DFT results

When ferric oxide (space group #5) is calculated with r²SCAN+U, the saturation magnetic polarisation Js is 0.00 T and the energy of the lowest non-ferromagnetic order relative to the ferromagnetic state is -269.8 meV per magnetic atom. In the lab, Fe2O3 (γ, spinel, Fd-3m) shows a saturation magnetisation of 0.5 T. When WS2, doped with 10^18.7 cm⁻³ Ta, grown at 700 °C with anion share 0.1 is calculated with HSE06 defect energies with mass action (remark: in holes, at the solubility limit), the log10 of the maximum achievable doping in cm⁻³ is 20.19. When Mn2Ca3N2F4 (space group #71) is calculated with HSE, the max. atomic moment is 3.80 μB, the saturation magnetic polarisation Js is 0.00 T and the energy of the lowest non-ferromagnetic order relative to the ferromagnetic state is -449 meV per magnetic atom. We ran HSE06+D3 on BiSBr (space group Pmmn) and found that its formation energy is -0.54 eV atom⁻¹. When BiSBr (Pnma) is measured, the formation enthalpy is -168 kJ/mol, or -0.581 eV per atom (at 298 K, from decomposition pressures). When cesium monofluorophosphate (space group #62) is calculated with LAK, the calculated band-gap energy is 5.12 eV. When antiperovskite Ca3NSb (-3% equibiaxial strain in (111)) is calculated with revPBE+D3(BJ) (remark: doubtful: the gap is so narrow that the bands may be inverted), the electron effective mass is 0.12 mₑ. We ran r²SCAN on Sn2GaInLi2 (space group #115) and found that its calculated density is 5.13 g/cc, its E_coh per atom is 2.75 eV atom⁻¹ and its electronic density of states at the Fermi level N(EF) is 0.04 per eV per atom. When lanthanum cobaltite (space group #186) is calculated with GGA-PBE, the magnetic moment is 0.00 μB/atom. Experimentally, LaCoO3 (phase not stated) has a saturation moment per atom of 0.14 μB (epitaxial film under tensile strain).